HSE06@PBE run on Föppl-structure LiO, -1.5% biaxial strain in the (11-20) plane finished: computed electronic band gap = 4.5 eV; vs expt.: unstrained LiO (P63/mmc): optical gap 3.0 eV (powder, 295 K, UV/Vis diffuse reflectance)
HSE06 run on rhombohedral BiI₃ (R3̄) finished: computed electronic band gap = 3.1 eV; vs expt.: optical gap 1.81 eV (298 K, absorption edge, 200 um thick, optical transmission)
PBEsol run on Hf₃Be (P6₃/mmc) finished: computed electronic band gap = 0.0 eV
GW (G₀W₀@LDA) run on rock-salt RbI finished: computed electronic band gap = 6.0 eV; vs expt.: optical gap 5.7 eV (lowest absorption peak)
PBE run on CaNi2Al3 (P6/mmm) finished: computed electronic band gap = 0.0 eV
HSE06+D3 run on UTeO₆ (P2₁/c) finished: computed electronic band gap = 4.5 eV
HSE06 run on ferroelectric orthorhombic ZrO₂ finished: computed electronic band gap = 5.5 eV; vs expt.: ZrO2 (phase not stated): band gap 5.8 eV (gate oxide)
PBEsol run on CaLaPb (I4/mmm) finished: computed electronic band gap = 0.0 eV